Computed values

Q: What does PBEsol give for tetragonal LiNiH$_{2}$ (lithium nickel hydride) (P4/mmm)?
A: The polycrystalline longitudinal elastic wave velocity v$_{l}$ is 6.891 km/s, the isotropic aggregate V$_{S}$ is 3.981 km/s and the Debye temperature Θ$_{D}$ from the average sound velocity is 716.7 K.

Task: estimate the LDA result for rock-salt sodium chloride.
Answer: polycrystalline longitudinal elastic wave velocity v$_{l}$ 4.860 km/s, isotropic aggregate V$_{S}$ 2.739 km/s and Debye temperature Θ$_{D}$ from the average sound velocity 331.4 K
Measurements on it find a longitudinal speed of sound of 4.555 km/s (rock salt, 300 K, Hill average from single-crystal constants, ultrasonic pulse), a transverse speed of sound of 2.611 km/s (rock salt, 298 K, Hill average of measured single-crystal constants, ultrasonic pulse) and a Debye temperature of 321 K (cubic, single crystal).

Q: What does PBEsol give for zinc-blende beryllium sulfide (+3% uniaxial strain along [111])?
A: The polycrystalline longitudinal elastic wave velocity v$_{l}$ is 8.629 km/s, the isotropic aggregate V$_{S}$ is 5.225 km/s and the Debye temperature Θ$_{D}$ from the average sound velocity is 706.2 K.

Q: What does PBEsol give for orthorhombic ordered Sn$_{0.75}$Si$_{0.25}$O$_{2}$ (Immm)?
A: The polycrystalline longitudinal elastic wave velocity v$_{l}$ is 7.127 km/s, the isotropic aggregate V$_{S}$ is 3.756 km/s and the Debye temperature Θ$_{D}$ from the average sound velocity is 560.8 K.

Task: estimate the optB88-vdW result for cubic ordered RbI$_{0.25}$Br$_{0.75}$ (Pm$\bar{3}$m).
Answer: polycrystalline longitudinal elastic wave velocity v$_{l}$ 2.640 km/s, isotropic aggregate V$_{S}$ 1.444 km/s and Debye temperature Θ$_{D}$ from the average sound velocity 136.6 K

Q: What does PBEsol give for rhombohedral Ga$_{3}$CaSr$_{2}$Ge$_{3}$H$_{3}$ (R3)?
A: The polycrystalline longitudinal elastic wave velocity v$_{l}$ is 4.720 km/s, the isotropic aggregate V$_{S}$ is 2.933 km/s and the Debye temperature Θ$_{D}$ from the average sound velocity is 367.1 K.

Task: estimate the PBEsol result for germanium-I.
Answer: polycrystalline longitudinal elastic wave velocity v$_{l}$ 4.991 km/s, isotropic aggregate V$_{S}$ 3.016 km/s and Debye temperature Θ$_{D}$ from the average sound velocity 349.9 K
Experimentally, it has a longitudinal speed of sound of 5400 m/s, a transverse speed of sound of 3.18 km/s (298 K, quasi-isotropic) and a Debye temperature of 360 K (3-layer polytype, calorimetric, fitted where Cm = half of 3R).

Q: What does LDA give for cubic Pd (palladium) (Fm$\bar{3}$m)?
A: The polycrystalline longitudinal elastic wave velocity v$_{l}$ is 4.919 km/s, the isotropic aggregate V$_{S}$ is 2.104 km/s and the Debye temperature Θ$_{D}$ from the average sound velocity is 292.5 K.
Experiment gives it a longitudinal speed of sound of 4540 m/s, or 4.54 km/s (fcc, 293 K), a transverse speed of sound of 1900 m/s (fcc) and a Debye temperature of 274 K (compiled low-temperature limit).

Task: estimate the PET-OMAD-S (machine-learned potential) result for rock-salt potassium bromide (Fm$\bar{3}$m) (at 1.5 GPa).
Answer: polycrystalline longitudinal elastic wave velocity v$_{l}$ 3.347 km/s, isotropic aggregate V$_{S}$ 1.718 km/s and Debye temperature Θ$_{D}$ from the average sound velocity 179.8 K
Measurements on KBr (Fm-3m) at ambient pressure find a longitudinal speed of sound of 3.08 km/s (at 298 K) and a transverse speed of sound of 1.695 km/s (isotropic speed). Measurements on KBr (cubic, Fm-3m) at ambient pressure find a Debye temperature of 174 K.

Task: estimate the PET-MAD-S 1.6 (machine-learned potential) result for cubic CaLi intermetallic (Pm$\bar{3}$m).
Answer: polycrystalline longitudinal elastic wave velocity v$_{l}$ 4.936 km/s, isotropic aggregate V$_{S}$ 2.873 km/s and Debye temperature Θ$_{D}$ from the average sound velocity 300.1 K

Task: estimate the PBEsol result for trigonal ordered Sc$_{0.5}$Ga$_{0.5}$N (P3m1) (-1% biaxial strain in the (0001) plane).
Answer: polycrystalline longitudinal elastic wave velocity v$_{l}$ 7.198 km/s, isotropic aggregate V$_{S}$ 3.517 km/s and Debye temperature Θ$_{D}$ from the average sound velocity 504.8 K

Q: What does PET-OMAD-S (machine-learned potential) give for B1 calcium telluride?
A: The polycrystalline longitudinal elastic wave velocity v$_{l}$ is 4.128 km/s, the isotropic aggregate V$_{S}$ is 2.395 km/s and the Debye temperature Θ$_{D}$ from the average sound velocity is 251.5 K.